DFT results

Yb2AsI (R-3m) by HSE → calculated energy band gap 0.95 eV
HgSe (Pnma), (100) plane strained biaxially by -2.25%, remaining dimensions unchanged by MS0 → calculated energy band gap 0.28 eV [measured: unstrained HgSe (F-43m): band gap = 0.0 eV (zero-gap material)]
CeSmO2Cl2 (P4mm) by HSE (remark: 4f levels left out) → calculated energy band gap 3.40 eV
K2NaYBr6 (P2_1/c) by HSE → calculated energy band gap 5.77 eV
BaSrVS4 (P21/m) by HSE → calculated energy band gap 1.44 eV
Na2In2SiS6 (Cc), on the r2SCAN structure by G0W0 from PBE → calculated energy band gap 3.88 eV [measured: band gap = 3.27 eV (monoclinic)]
Ti2PtCuAl2 (P-6m2), -1.6% [1-100] uniaxial strain by HSE → calculated energy band gap 0.00 eV
CaNiIn5 (P4/mmm) by revTPSS → calculated energy band gap 0.00 eV
K2NpPuO6 (Fm-3m) by HSE → calculated energy band gap 2.77 eV
ordered K0.5Na0.5TlCl2 (P2/m) by HSE → calculated energy band gap 3.99 eV
Rh8In (I4/mmm) by r²SCAN → calculated energy band gap 0.00 eV
TeSe4 (Cc) by HSE → calculated energy band gap 1.26 eV [measured: Te0.2Se0.8 (alloy, P3121): band gap = 1.53 eV (film, transmittance and reflectance)]
SrZrO3(110) surface (C2/c), 11.1 Å thin film by HSE12 → calculated energy band gap 3.93 eV
NaNbO3 (Pnma) by HSE → calculated energy band gap 3.42 eV [measured: NaNbO3 (Pbcm): band gap = 3.4 eV (photoconductivity)]
tetragonal YNbO4, +0.8% (001) biaxial strain by HSE → calculated energy band gap 5.43 eV [measured: unstrained YNbO4 (C2/c): band gap = 4.4 eV (transmittance)]
NaBa2InTe3 (R3m) by HSE → calculated energy band gap 1.86 eV
ZnCoPu2O8 (Cmmm) by HSE → calculated energy band gap 1.89 eV
Mn(SO4)2·2H2O (P-1) by HSE → calculated energy band gap 3.06 eV
Hf2N2S (Immm) by QSGW → calculated energy band gap 3.99 eV
LaRu2Si2N (I4/mmm), -3% [110] uniaxial strain by HSE → calculated energy band gap 0.00 eV
ZrNbSiC (P-6m2), using the ZrNbAlC cell parameters by r2SCAN+SOC → calculated energy band gap 0.00 eV
KZnP (P6_3/mmc), using the RbZnP cell parameters by DD-RSH-CAM → calculated energy band gap 1.41 eV
BaCuInSe3 (Cmcm) by r2SCAN+rVV10 → calculated energy band gap 0.26 eV
Sr2InRuO6 (Fm-3m) by HSE → calculated energy band gap 2.49 eV
Hf0.367Ti0.633S3 (P2_1/m), statistically disordered mixed crystal by HSE → calculated energy band gap 1.36 eV
ordered PbCd2Se1.5Te1.5 (Cm) by evGW@r2SCAN → calculated energy band gap 1.67 eV
ordered Mg0.2Cd0.8Se0.4Te0.6 (R3m), pressure: 6 GPa by B3PW91 → calculated energy band gap 1.76 eV
Cu2HgSnTe3S (Cm) by HSE → calculated energy band gap 0.36 eV
Ba2HfTaS6 (R-3m) by HSE → calculated energy band gap 0.20 eV
Y3ZnGa3Ge2 (P-62m) by HSE → calculated energy band gap 0.00 eV
CuAl2PS2 (I-4m2) by HSE → calculated energy band gap 2.27 eV
CrAg2Au8 (P-1) by HSE → calculated energy band gap 0.00 eV